## (110) tetragonal SrZrO3 surface, outermost layer O, subsurface Zr2O2, from the bulk band edges
DFT-HSE06 results
surface ionization energy: 6.55 eV

## In6AlPAs6 (Imm2)
r2SCAN+D4 results
computed widest gap near the Fermi level: 0.453 eV
computed gap between filled and empty levels: 0.453 eV

## CaZn4S4Se (No. 160)
DFT-PBEsol results
formation energy: -0.95 eV/atom

## Cu3NbTe3Se (No. 160)
DFT-r2SCAN results
remark: signs depend on the cell's orientation
second-harmonic coefficient (d22): 37.0 pm/V
second-harmonic coefficient (d33): -18.3 pm/V
second-harmonic coefficient (d31): 9.87 pm/V

## Sr3P4 (No. 43)
HSE06 + spin-orbit coupling results
undoped Seebeck coefficient (a, 900 K): -234 μV/K
undoped Seebeck coefficient (b, 900 K): -632 μV/K
undoped Seebeck coefficient (c, 900 K): -422 μV/K

## BaMg2Ag4 (I4/mmm)
TM results
volume: 21.7 Å³/atom

## Ca2VO3(AsO4) (No. 8)
DFT-r2SCAN results
isochoric specific heat at 298 K: 0.639 J/(g K)

## Na2Cu7O2(SeO3)4Cl4 (No. 2)
r2SCAN+U results
field gradient Vzz (Na): 1.34 ×10²¹ V/m²
field gradient's asymmetry (Na): 0.43
quadrupole coupling size (Na): 3.36 MHz
highest NQR line (Na): 1.73 MHz

## FeRu5Ga6 (No. 71)
DFT-r2SCAN results
states at the Fermi level: 0.29 per eV per atom

## CaInF3 (No. 160)
DFT-r2SCAN results
remark: without LO-TO splitting
highest zone-center phonon frequency: 370 cm-1

## amorphous H40C35Si25 at 1.999 g/cm³
r2SCAN+rVV10 results
remark: a learned potential made the glass
Young's modulus: 115.130 GPa
mean bond length: 1.879 Å
formation energy: -0.051 eV/atom
pressure: -1.174 GPa

## CoNi3Sn2 (No. 164), -3.6% (0001) biaxial strain, out-of-plane dimension fixed
PET-OMat-S (machine-learned potential) results
energy relative to the unstrained cell: 49.17 meV/atom
mean in-plane stress, positive in tension: -17.06 GPa

## AlC3N5 (No. 62)
r2SCAN+rVV10 results
formation energy: -0.31 eV/atom

## Tm3Ru2Ge3 (Cmcm)
DFT-r2SCAN results
unscreened plasma energy of free electrons: 2.27 eV
least unscreened plasma energy over polarisations: 1.81 eV
lowest plasmon: 17.27 eV
sunlight absorbed by an opaque piece: 51 %
daylight through a 10 nm film: 31 %
width of hyperbolic range: 0.00 eV

## LiHF2 (R-3m), electrons
r2SCAN + spin-orbit coupling results
Seebeck coefficient at 300 K (doping 1e+18 per cm³): -456 μV/K
Seebeck coefficient at 300 K (doping 1e+19 per cm³): -262 μV/K
Seebeck coefficient at 300 K (doping 1e+20 per cm³): -97 μV/K
Seebeck coefficient at 300 K (doping 1e+21 per cm³): -23 μV/K

## Hf2PtGa2 (P4/mbm)
DFT-r2SCAN results
electrons per atom (filled shells, Ga 4p): 2.5
band centre from the Fermi level (filled shells, Ga 4p): -3.38 eV

## CrCo2Ir (No. 63)
r2SCAN + spin-orbit coupling results
orbital moments (spins along c, Co): 0.079 μB
orbital moments (spins along a, Cr): 0.026 μB
orbital moments (spins along a, Co): 0.080 μB

## (001) AgBiCu2F8 surface (No. 97), outermost layer half a layer of Cu, subsurface 4 F
DFT-r2SCAN results
moment within spheres of topmost atoms (Cu): 0.73 μB

## Sr2NiSi2 (C2/m)
DFT-r2SCAN results
formation energy: -0.44 eV/atom

## KSb (No. 14)
RPBE results
volume: 42.6 Å³/atom
lab value: volume = 37.39 Å³/atom (diffraction)

## C22H30NiS4 (No. 2)
DFT-HSE06 results
computed least direct gap: 3.18 eV
computed band gap with spin-orbit coupling: 3.02 eV

## MgHg3O4 (No. 139)
MACE-MPA-0 (machine-learned potential) results
lowest optical phonon at the zone centre (negative if imaginary): 43.82 cm⁻¹

## Sr3Re2O9 (No. 166)
DFT-r2SCAN results
mean Bader basin volume (Sr): 15.7 Å³
mean Bader basin volume (Re): 9.3 Å³
mean Bader basin volume (O): 12.3 Å³

## ZnSnSb2 (I-42d)
r2SCAN+rVV10 results
compliances at 0 K (S11 + S12): 13.5 1/TPa
compliances at 0 K (S13): -6.72 1/TPa
compliances at 0 K (S33): 20.2 1/TPa